Laboratory data

composition	unit cell volume (measured) [Å³]
KAg5S3 (P-62c, Z = 6, 296 K, diffraction)	1203
EuNi9Ge4 (CeNi8.5Si4.5 type, I4/mcm, 56 atoms per cell)	746.7
ZrV2O7 (Pa-3, 40 atoms per cell)	672.2
CuO (C2/c, 8 atoms per cell, diffraction)	81.03